compound, symmetry, case, functional, remark, result, measured
2H-S2Ta, -, "2D sheet, 2 monolayers", LDA, -, cleavage energy 0.32 J m-2, -
LaNiSi2, Cmcm, -, r²SCAN, -, formation energy from the elements -0.83 eV atom⁻¹, -
YGaN2, P-4m2, -, HSE, -, calculated band-gap energy 1.50 eV, -
orthorhombic HgILiS, Pna2_1, -, r2SCAN+rVV10, -, pressure dependence of the mean index of refraction d⟨n⟩/dP 39.44 10⁻³ per GPa; maximum stress-optic constant C 22.66 per TPa; maximum acousto-optic figure of merit M2 for longitudinal waves 81.8 10⁻¹⁵ s³/kg; Brillouin figure (n⁷p²/ρv)_max 713 10⁻⁹ m² s/kg, -
rhombohedral Ca2N, R-3m, +0.75% (0001) biaxial strain, PET-OMAD-S (machine-learned potential), -, E(ε) − E(0) 1.016 meV/atom; average of the two in-plane principal stresses (tension taken as positive) 0.837 GPa, -
Na-ordered gamma-Co2NaO4, -, -, r2SCAN+rVV10, -, cell volume per atom 10.5 A^3/atom, -
cubic Mg2Si, Fm-3m, -2.25% (001) biaxial strain, r²SCAN, -, lowest optical phonon frequency at Γ (imaginary shown as negative) 259.8 cm⁻¹, -
orthorhombic CrO4Os, Cmmm, -, r2SCAN+U, -, ρ_calc 8.22 g/cm^3, -
cubic CNb, -, -, GGA-PBEsol, -, average DOS within approximately ±0.2 eV of the Fermi level 0.359 states/eV per atom; ⟨vF⟩ 8.233 10⁵ m/s; free-carrier plasma energy averaged over all directions 7.572 eV; direction-averaged resistivity scaling figure of merit (ρ0λ) 7.083 10⁻¹⁶ Ω m², -
rhombohedral KN3, R-3m, -, SevenNet-l3i5+D3(BJ) (machine-learned potential), -, formation energy from the elements -0.29 eV atom⁻¹, KN3 (I4/mcm): formation enthalpy = -0.33 kcal/mol
rhombohedral Ba2IZn2, R-3m, -, r2SCAN+rVV10, -, magnetic moment per atom 0.00 Bohr magnetons per atom, -
(11-1)-oriented monoclinic O5OsSr surface, P2_1/c, -, band alignment in G0W0 (on r2SCAN's bands), -, "IP (G0W0, most stable surface) 8.00 eV; surface G0W0 electron affinity 4.72 eV", -
monoclinic F4KSc, P2/c, -, r²SCAN, -, magnetic moment per atom 0.00 Bohr magnetons per atom, -
monoclinic Pd3Y4, C2/m, -, r²SCAN, -, cell volume per atom 24.0 A^3/atom, -
cubic NaPrPtSn, F-43m, -, HSE, 4f levels left out, calculated minimum direct band gap 1.46 eV, -
trigonal Cd5Te6Zn, P3m1, +0.75% (11-20) biaxial strain, LDA, -, lattice strain Δd/d0 of the (11-20) planes -0.743 %, -
c-BN, -, +1.2% uniaxial strain parallel to [001], GGA-PBEsol, -, calculated Eg (direct) 8.686 eV, "BN (hexagonal (h-BN), P63/mmc): smallest direct gap = 6.45 eV (film, doped, 300 K, photocurrent excitation spectroscopy)"
orthorhombic Cl7CoMoZn, Cmc2_1, -, GGA-PBE, -, formation energy from the elements -0.88 eV atom⁻¹, -
alpha-quartz O2Si, -, external pressure of 8 GPa, PET-OMAD-S (machine-learned potential), -, cell volume per atom 10.9 A^3/atom, "O2Si (P3221) at ambient pressure: volume = 12.58 Å³/atom (298 K, diffraction)"
tetragonal Al2CuIr3Zn2, P4/mmm, -, r²SCAN, -, ρ_calc 13.01 g/cm^3; E_compound − E_competing phases 23 meV/atom; atomisation energy per atom 5.06 eV atom⁻¹; electronic DOS g(EF) 0.16 per eV per atom, -
monoclinic F6PdV, P2/m, -, r2SCAN+U, -, formation energy from the elements -2.34 eV atom⁻¹, -
NiZnAs, F-43m, -, r²SCAN, -, ρ_calc 7.47 g/cm^3; E_compound − E_competing phases 2 meV/atom; atomisation energy per atom 3.25 eV atom⁻¹; electronic DOS g(EF) 0.45 per eV per atom, -
pyrite-type MgSe2, -, -, r2SCAN+rVV10, -, effective mass of the large electron polaron 0.790 m_e; dimensionless Fröhlich parameter α (electrons) 0.86; large-polaron binding energy Ep (electrons) 32.1 meV; Fröhlich coupling constant for holes 1.07; large hole polaron binding energy 39.8 meV; average energy of the polar LO modes 37 meV, -
RbPt4Ge3, P4/mmm, -, "a learned potential, which relaxed it where DFT didn't", -, MLIP equilibrium volume V0 20.37 A^3/atom; formation energy from geometry optimization with a machine learning interatomic potential alone -0.355 eV atom⁻¹; distance to the convex hull for the structure optimised solely with a machine-learnt potential 48 meV/atom, -
YbGaH, Cmcm, -, r²SCAN, -, magnetic moment per atom 0.00 Bohr magnetons per atom, -
NaCl-type LaTe, -, -, LDA, -, cell volume per atom 31.9 A^3/atom, volume = 33.11 Å³/atom (diffraction)
Ba2BiInSe5, Cmc21, -, HSE, -, calculated band-gap energy 1.79 eV, "optical gap = 1.4 eV (powder, 298 K, diffuse reflectance)"
tetragonal Cl2Mn, I-42d, -, r2SCAN+U, -, magnetic moment per atom 0.00 Bohr magnetons per atom, -
tetragonal Ti2Zn, I4/mmm, keeping the Hf2Zn lattice, GGA-PBE, -, calculated band-gap energy 0.00 eV, -
hexagonal CSi, P-6m2, -1.5% (0001) biaxial strain, rev-vdW-DF2, -, lattice strain Δd/d0 of the (0001) planes 0.303 %, -
trigonal CoF2, P-3m1, -, r2SCAN+U, -, cell volume per atom 12.6 A^3/atom, "CoF2 (P42/mnm): volume = 11.68 Å³/atom (293 K, diffraction)"
tetragonal Cl2Tl, I4_1/a, -, r2SCAN+rVV10, -, formation energy from the elements -1.04 eV atom⁻¹, -